First-principles data

We ran r²SCAN+rVV10 with HSE06 band edges on Ag vacancy in AgCd2AlTe4 (I-42m) and found that its transition level above valence band (0/-1) is 0.06 eV and its transition level below conduction band (0/-1) is 1.77 eV.
We ran DFT-r2SCAN on LaY14In (Amm2) and found that its formation energy is -0.03 eV/atom.
When Ag3InTiTe4 (P-43m) is calculated with DFT-HSE06, the calculated band gap is 1.85 eV.
When AgBiFe2O6(O2) (P1) is calculated with DFT-HSE06, the calculated least direct gap is 0.95 eV and the calculated band gap with spin-orbit coupling is 0.81 eV.
We ran DFT-r2SCAN on BaRhSbO6 (P312) and found that its gap slope with pressure is 0.8 meV/GPa, its calculated gap slope with log volume is -0.07 eV, its calculated least direct gap slope with log volume is -0.78 eV, its log moment slope with log volume is 0.12 and its hydrostatic bulk modulus is 86.5 GPa.
When Mg2Zn5CdSe8 (P-42m) (middle impurity pair) is calculated with r²SCAN0, the calculated widest gap near the Fermi level is 3.461 eV and the calculated gap between filled and empty levels is 3.461 eV.
We ran DFT-r2SCAN on K4MgNp3O12 (Im-3m) and found that its energy above hull is 12 meV/atom, its cohesive energy is 5.44 eV/atom, its density is 6.07 g/cm³ and its formation energy with spin-orbit coupling is -2.869 eV/atom.
When V(110) on Sr-ended SrHfO3(010) (orthorhombic perovskite structure) is calculated with r²SCAN+rVV10 with HSE06 band edges, the electron barrier is 1.29 eV.
We ran r²SCAN+rVV10 on glassy In11Se89 (remark: a learned potential made the glass) and found that its harmonic heat capacity (100 K) is 0.222 J/(g K), its harmonic heat capacity (150 K) is 0.258 J/(g K), its harmonic heat capacity (200 K) is 0.274 J/(g K), its harmonic heat capacity (250 K) is 0.283 J/(g K), its harmonic heat capacity (300 K) is 0.288 J/(g K) and its harmonic heat capacity (400 K) is 0.294 J/(g K).
When K2AgAcF8 (P-1) is calculated with DFT-HSE06, the calculated band gap is 2.94 eV.
When ZrTiSi2 (P21/m) is calculated with DFT-r2SCAN, the colour CIELAB (L*) is 75, the colour CIELAB (a*) is 2, the colour CIELAB (b*) is 3 and the colour CIELAB (C*) is 3.
When Ga2Al2As2O9 (Pbam) is calculated with DFT-r2SCAN, the elastic constant (C44) is 85.8 GPa, the elastic constant (C55) is 71.8 GPa and the elastic constant (C66) is 85.5 GPa.
We ran r²SCAN+rVV10 on Y4SnSb2Se (P2/m) and found that its field gradient Vzz (Sn) is -2.22 ×10²¹ V/m², its field gradient's asymmetry (Sn) is 0.83, its field gradient Vzz (Se) is 2.34 ×10²¹ V/m² and its field gradient's asymmetry (Se) is 0.96.
Experimentally, AgAlSe2 (I-42d) has a band gap of 2.55 eV. We ran HSE06 with spin-orbit coupling on chalcopyrite silver aluminium diselenide (r²SCAN-relaxed geometry) and found that its calculated least direct gap is 2.25 eV.
When LaAc3Fe2Ga2O12 (R32) is calculated with DFT-r2SCAN, the formation energy is -2.87 eV/atom.
We ran DFT-r2SCAN on LaCo5P2 (Immm) and found that its Curie Weiss temperature is 130 K.
When C16H14NPS2 (Pc) is calculated with DFT-HSE06, the calculated least direct gap is 3.80 eV and the calculated band gap with spin-orbit coupling is 3.76 eV.
When a selenium substitutional on sulfur paired with a nitrogen substitutional on sulfur (Se_S–N_S) in 2H-moly disulfide is calculated with DFT-HSE06 (remark: N_S–Se_S(-1) has its parts in two layers; shallow levels aren't counted), the lowest stable charge is -1 e.
We ran DFT-HSE06 on BaMgMnTe3 (Cmcm) and found that its calculated least direct gap is 2.20 eV and its calculated band gap with spin-orbit coupling is 1.85 eV.
When a bromine substitutional on selenium (Br_Se) in PtGeSe (Pca21) (in the growth limit that most favours this defect) is calculated with r²SCAN with HSE06 band edges (remark: further charges may be stable), the formation energy with Fermi level at valence band top (charge +1) is 0.32 eV and the formation energy with Fermi level at valence band top (charge 0) is 1.17 eV.
We ran HISS on an indium substitutional on molybdenum (In_Mo) in molybdenum diphosphide (Cmc21) (dopant: In, 12.5%) and found that its density of states within about 0.4 eV of the Fermi level is 0.141 states/eV per atom.
When Sr3Ag7Zn2 (R-3m) is calculated with DFT-r2SCAN, the mean Bader basin volume (Sr) is 20.3 Å³, the mean Bader basin volume (Ag) is 24.3 Å³ and the mean Bader basin volume (Zn) is 17.2 Å³.
When AgWCl6 (P-1) is calculated with r²SCAN+U+rVV10, the sizes of spin moments (with spin-orbit coupling, W) is 0.63 μB and the net spin moment (with spin-orbit coupling) is 0.96 μB per formula unit.
When Ba vacancy in Ba2TmNbO6 (Fm-3m) (in the growth that favours it most) is calculated with r²SCAN with HSE06 band edges (remark: further charges may be stable), the formation energy with Fermi level at valence band top (charge +2) is 3.19 eV, the formation energy with Fermi level at valence band top (charge 0) is 3.96 eV, the formation energy with Fermi level at valence band top (charge -1) is 4.44 eV and the formation energy with Fermi level at valence band top (charge -2) is 5.08 eV.